Simulation summary

Task: estimate the r2SCAN+U, at the ground state's structure result for Ba4Sr4Y4Al3SiO17N2F (Cm) (site: Y2).
Answer: predicted Ce³⁺ 5d level position below the host CBM 0.78 eV

Q: What does r2SCAN give for LaNiBN (P4/nmm)?
A: The maximum phonon frequency is 994 1/cm, the first moment of the normalized phonon density of states is 317 1/cm, the TD derived from the average phonon frequency is 609 K, the largest phonon band gap is 484 1/cm, the zero-point energy is 59.0 meV atom⁻¹ and the heat capacity per unit mass at constant volume and 298 K is 0.362 J/(g K).
Experiment gives it a Debye temperature of 412 K (polycrystal, calorimetric, heat capacity).

Q: What does r2SCAN give for tetragonal Y2FeIrSi2 (P-4m2, no. 115)?
A: The nearest-neighbour Fe–Si distance is 2.40 Å, the nearest-neighbour Ir–Si distance is 2.40 Å and the nearest-neighbour Y–Fe distance is 2.96 Å.

Q: What does r2SCAN give for rhombohedral CsRbBr2 (R-3m, no. 166) (under an applied pressure of 3 GPa)?
A: The minimum optical phonon frequency ω_min at the Γ point (imaginary modes negative) is 72.69 1/cm, the mean clamped-ion dielectric constant is 2.651, the orientationally averaged refractive index in the long-wavelength limit is 1.628 and the Δn (ne − no) is 0.007.